Computed values

Calculations on SrI2 in Pnma with r2SCAN+rVV10 yield a computed least direct gap of 4.28 eV.
With the learned potential PET-OMATPES, we obtain for NiCrO3 in R3c a height above the crystal of the lowest other structure found, in a learned potential at its own relaxed structures of 51 meV per atom.
Calculations on Cd3Ti4S8Cl6 in C2/m with an independent-particle absorption spectrum (r2SCAN+D4, shifted to HSE06's gap) (remark: by direct transitions alone, 0.43 eV above the indirect gap) yield a photon energy at which absorption reaches 1 per μm of 1.79 eV.
With r2SCAN+rVV10, we obtain for LiAlSiSe4 in I222 a net magnetic moment of 0.00 μB per atom.
With r2SCAN+U, we obtain for NiFe2F6 in C2/m a formation energy of -2.41 eV per atom.
Calculations on Ba3SnS in Pnma (temperature: 300) with Boltzmann equation in r2SCAN+rVV10 yield a mean lattice thermal conductivity at 300 K by the Boltzmann equation in r2SCAN of 0.86 W/(m K), a lattice thermal conductivity in its worst direction at 300 K by the Boltzmann equation in r2SCAN of 0.78 W/(m K) and a ratio of the best direction's lattice thermal conductivity to the worst's at 300 K by the Boltzmann equation in r2SCAN of 1.25.
Calculations on AlBN2 in Pmc21 with rev-vdW-DF2 (remark: doubtful: it includes the strain energy of another functional's geometry) yield an energy of mixing from AlN and BN in the P63mc structure of 249.0 meV/atom.
Calculations on wurtzite boron monophosphide (pressure: 8 GPa) with r²SCAN yield a volume of 11.1 Å³ per atom. Experimentally, BP (F-43m) at ambient pressure has a volume of 11.68 Å³/atom (diffraction).
Calculations on AgIn3As2Se2 in P-4m2 with HSE yield a computed least direct gap of 0.49 eV.
With DFT-LDA, we obtain for GaBP2 in P3m1 (+3.6% biaxial strain in the (0001) plane, other dimensions held) a computed band gap of 0.48 eV.
Calculations on Cs2CuBeF6 in P2_1/m with r²SCAN yield a formation energy of -2.81 eV per atom.
With r2SCAN+rVV10, from the Fermi surface, we obtain for Pr3TiSb5 in P6_3/mcm a mean plasma frequency of 3.26 eV.
With GGA-PBEsol, we obtain for AlSb (aluminium antimonide) (pressure: 1 GPa) a Poisson's ratio (Hill average) of 0.285, a longitudinal speed of sound in a polycrystal of 4.752 km/s, a transverse speed of sound in a polycrystal of 2.606 km/s and an elastic Debye temperature of 282.7 K. Experimentally, AlSb (F-43m) at ambient pressure has a Poisson's ratio of 0.26 (polycrystal, 298 K), a longitudinal speed of sound of 4.85 km/s (298 K), a transverse speed of sound of 2.84 km/s and a Debye temperature of 292 K.
With the learned potential PET-OMATPES, at its own relaxed structure and not DFT's, we obtain for PbVO3 in C2/c a volume in a learned potential, at its own relaxed structure of 15.66 Å³ per atom, a formation energy in a learned potential, at its own relaxed structures of -1.934 eV per atom and an energy above rivals in a learned potential, at its own relaxed structures of 178 meV per atom. In experiments on PbVO3 (P4mm), the volume is 13.49 Å³/atom (293 K, diffraction).
With HSE, we obtain for Nb2Mo3O14 in Cm a computed least direct gap of 3.61 eV.
Calculations on TaCo3 in R-3m with r²SCAN yield a density of 12.54 g/cm³, a cohesive energy of 5.62 eV/atom and a states at Fermi level of 0.67 per eV per atom. In experiments on TaCo3 (α, Cu3Au type, Pm-3m), the density is 12.25 g/cm³ (X-ray density, metastable phase, X-ray diffraction).
Calculations on CsNiO2 in Cmce with PBE+U yield a density of 4.67 g/cm³.
With GGA-PBEsol, we obtain for BaCu2S2 in I4/mmm a lowest optical phonon at the zone centre (negative if imaginary) of 77.12 cm⁻¹, a mean lattice thermal conductivity at 300 K of 1.852 W/(m K), a lattice thermal conductivity across the c axis at 300 K of 1.984 W/(m K), a lattice thermal conductivity along the c axis at 300 K of 1.589 W/(m K) and a mean lattice thermal conductivity at 300 K with a single isotope of each element of 1.858 W/(m K). Experimentally, it has a thermal conductivity of 0.86 W/(m K) (polycrystal, 295 K, laser flash).
With HSE, we obtain for NaLiSr2H6 in Fm-3m a computed band gap of 2.69 eV.
With GGA-PBEsol, we obtain for CoRuAl2 in P4/mmm (superlattice period 2 + 2) a density of states within about 0.4 eV of the Fermi level of 0.591 states/eV per atom.
With r²SCAN, we obtain for La2Co14Zn3 in R3m a density of 8.32 g/cm³, an energy above competing phases of 76 meV/atom, a cohesive energy of 4.15 eV/atom and a states at Fermi level of 0.76 per eV per atom.
With a learned potential, on a structure that the potential relaxed and DFT didn't, we obtain for Sc7As9 in Fm-3m a volume by a learned potential, on a structure that it relaxed and DFT didn't of 20.26 Å³ per atom, a formation energy by a learned potential, on a structure that it relaxed and DFT didn't of -1.247 eV per atom and an energy above rivals by a learned potential, on a structure that it relaxed and DFT didn't of 89 meV per atom.
With GGA-PBEsol, we obtain for Sc4Se4S in I4/m a density of 4.71 g/cm³ and a states at Fermi level of 0.42 per eV per atom.
With r²SCAN, we obtain for Re3As7 in Im-3m a density of 10.58 g/cm³, an energy above competing phases of 29 meV/atom, a cohesive energy of 4.35 eV/atom and a states at Fermi level of 0.59 per eV per atom.